Calculated properties

compound & space group & case & method & remark & result & experimental value \\
\hline
Al2Te4O11 & Pc & - & DFT-HSE06 & - & calculated band gap Eg 4.08 eV & - \\
parakeldyshite (Na2ZrSi2O7) & - & - & DFT-r2SCAN & - & 11 component of the elastic stiffness tensor in Voigt notation 150 GPa; 12 component of the elastic stiffness tensor in Voigt notation 50.6 GPa; 13 component of the elastic stiffness tensor in Voigt notation 22.4 GPa; 22 component of the elastic stiffness tensor in Voigt notation 129 GPa; 23 component of the elastic stiffness tensor in Voigt notation 40.7 GPa; 33 component of the elastic stiffness tensor in Voigt notation 156 GPa & - \\
Cr3Ti(PO4)6 & P1 & - & r2SCAN+U & - & mean net atomic charge of Cr from Bader analysis 2.28 e; mean net atomic charge of Ti from Bader analysis 2.52 e; mean net atomic charge of P from Bader analysis 3.91 e; mean net atomic charge of O from Bader analysis -1.37 e & - \\
CePt & Cmcm & - & DFT-PBEsol & - & maximum first-shell bond length around platinum 3.152 Å & - \\
Sr2TaMoO6 & Fm-3m & - & r2SCAN+U shifted to the HSE06 gap & - & n(0) 2.30; high-frequency dielectric constant 5.29; refractive index n (λ = 589 nm) 2.51; direct-transition absorption onset at α = 1 × 10⁴ cm⁻¹ 2.80 eV; calculated onset energy in excess of the band gap Eg 1.44 eV; direct-transition absorption onset at α = 10 × 10⁴ cm⁻¹ 2.89 eV & - \\
Rb4PoSe & P4/mmm & - & DFT-HSE06 & - & calculated lowest direct bandgap 2.29 eV; calculated band gap with SOC 1.71 eV; calculated spin-orbit-corrected direct band-gap energy 1.71 eV & - \\
SrZn2(AsO4)2 & P21/c & - & DFT-r2SCAN & - & mean atomic volume 14.9 Å3/atom & volume = 14.89 Å³/atom (diffraction) \\
α-quartz GeO2 & P3121 & S on O's site & DFT-HSE06 & the host may rearrange around S_O(+2) & E(2+/+) - E_VBM 1.25 eV; E_CBM - E(2+/+) 4.21 eV & - \\
BaSrCa2Rh & P4/mmm & - & DFT-r2SCAN & - & Ba 5d partial density of states at the Fermi level per eV per Ba atom 0.74; Sr 4d partial density of states at the Fermi level per eV per Sr atom 0.72; Ca 3d partial density of states at the Fermi level per eV per Ca atom 0.32; Rh 4d partial density of states at the Fermi level per eV per Rh atom 0.21 & - \\
CoRh2Ir & I4/mmm & - & DFT-r2SCAN & - & L* 90; color coordinate a* 0.00; CIELAB b* (+ yellow, − blue) 1; colour coordinate C* (CIELAB) 1 & - \\
VNi9Sn2 & P4/mmm & - & DFT-r2SCAN & - & L* 85; color coordinate a* -1; CIELAB b* (+ yellow, − blue) 5; colour coordinate C* (CIELAB) 5 & - \\
ordered Hf0.25Zr0.5Ti0.25O2 & P21 & - & DD-r2SCANH with spin-orbit coupling & - & calculated band gap Eg 4.57 eV & - \\
Li2NpSnCl8 & P-1 & - & r2SCAN+U & - & shortest Li–Cl distance 2.34 Å; shortest Np–Cl distance 2.59 Å; shortest Sn–Cl distance 2.77 Å & - \\
Ti3Nb2Mo3 & Immm & - & DFT-r2SCAN & - & shear modulus of elasticity 37.3 GPa; Young's modulus of elasticity 104 GPa; Poisson coefficient 0.40; D_calc 7.79 g/cm^3; hydrostatic bulk modulus 166 GPa; A^U 2.5 & - \\
UCN & C2/m & - & DFT-r2SCAN & - & net spin moment 0.00 μ_B/atom & - \\
Ti5Ru4Ag & P4/mmm & - & DFT-r2SCAN & - & reflectivity (450 nm) 59 %; reflectivity (550 nm) 57 %; reflectivity (633 nm) 55 %; reflectivity (650 nm) 54 % & - \\